Calculated properties

r2SCAN meta-GGA gives Ca4CdO5 in I4/m an avg. Bader charge (Ca) of 1.53 e, an avg. Bader charge (Cd) of 1.16 e and an avg. Bader charge (O) of -1.46 e.
r2SCAN meta-GGA gives La6Al2O in Fm-3m an interstitial electron count per f.u. of 0.38.
r2SCAN meta-GGA predicts that ScGaAl in Immm has a magnitude of e²qQ/h at the Ga site of 16.7 MHz, a highest pure quadrupole resonance frequency of gallium of 9.05 MHz, a Vzz(Al) of 2.10 ×10²¹ V/m², a η of the EFG at Al of 0.32, a magnitude of e²qQ/h at the Al site of 7.45 MHz and a highest pure quadrupole resonance frequency of aluminum of 2.19 MHz.
r2SCAN+SOC gives holes in vacancy-ordered double perovskite Cs2TeBr6 in Fm-3m a 600 K Seebeck coefficient when doped to 1e+18 carriers per cubic centimeter of 739 μV/K, a 600 K Seebeck coefficient when doped to 1e+19 carriers per cubic centimeter of 541 μV/K, a 600 K Seebeck coefficient when doped to 1e+20 carriers per cubic centimeter of 342 μV/K and a 600 K Seebeck coefficient when doped to 1e+21 carriers per cubic centimeter of 135 μV/K.
r2SCAN+rVV10 with HSE06 band edges predicts that F on the S site (FS) in GePdS3 in C2/m (site 4i at 0.13 0 0.97) has a N_unpaired (q = +1) of 0.00, a N_unpaired (q = 0) of 1 and a N_unpaired (q = -1) of 0.00.
GGA-PBEsol gives AgAuCu3Dy in R3m a formation energy of -0.31 eV per atom.
Experiment gives As2S3 (amorphous) a refractive index of 2.46 (at 1150 nm, 298 K) and a refractive index of 2.4 (infrared). r2SCAN+rVV10 shifted to the HSE06 gap predicts that As2S3 (arsenic trisulfide) in Pnma has a refractive index na at 589 nm of 3.28, a b-axis refractive index at 589 nm of 4.42 and a refractive index nc at 589 nm of 4.35.
r2SCAN meta-GGA predicts that AlHf2NZr in Cmcm has a K0 of 158 GPa.
r2SCAN meta-GGA gives CsF8K3Rb4 in R-3m a nearest-neighbour K–F distance of 2.73 Å, a nearest-neighbour Rb–F distance of 2.73 Å and a nearest-neighbour Cs–F distance of 2.86 Å.
In the lab, CuCrO2 (R-3m) shows a volume of 10.91 Å³/atom (diffraction). r2SCAN+U, at 300 K with vibrations predicts that mcconnellite (cuprous chromite) has a V/N of 11.0 A^3/atom.
r2SCAN+D3(BJ) gives In on the Se site (InSe) (site 2 of 2) in 3R-gallium selenide (1 in 14) a net μ_spin per cell of 1 μ_B and a max. atomic spin moment ms of 0.118 μ_B.
HSE06 hybrid DFT gives AgHgKS2 in C2/m (-3% biaxial strain in the (010) plane) a maximum first-shell Hg–neighbour separation r_max of 2.539 Å and an out-of-plane strain normal to (010) of 1.501 %.
r2SCAN meta-GGA predicts that Li2PaPuSe4 in P2/m has an unscreened plasma frequency of 0.95 eV, a root mean square (RMS) electron velocity on the Fermi surface of 1.56 ×10⁵ m/s, a ρλ of 90.3 ×10⁻¹⁶ Ω m², a smallest intraband plasma frequency of 0.58 eV, a largest intraband plasma frequency of 1.27 eV and a best-axis ρλ of 48.0 ×10⁻¹⁶ Ω m².
r2SCAN+U predicts that BiO5PV in P-1 has a vibrational free energy F_vib at T = 50 K of 79 meV atom⁻¹, a vibrational free energy F_vib at T = 100 K of 77 meV atom⁻¹, a vibrational free energy F_vib at T = 200 K of 68 meV atom⁻¹, a vibrational free energy F_vib at T = 298 K of 52 meV atom⁻¹, a vibrational free energy F_vib at T = 600 K of -30 meV atom⁻¹ and a vibrational free energy F_vib at T = 1000 K of -193 meV atom⁻¹.
r2SCAN+rVV10 predicts that BrCdCl3K2 in Immm has a convex hull distance ΔE_hull of 72 meV atom⁻¹, a cohesive energy Ec of 3.02 eV per atom and a volumetric mass density of 2.88 g/cc.
r2SCAN meta-GGA gives In3Rh2Y3 in P-62m a R(450 nm) of 47 %, a R(550 nm) of 51 %, a R(633 nm) of 59 % and a R(650 nm) of 60 %.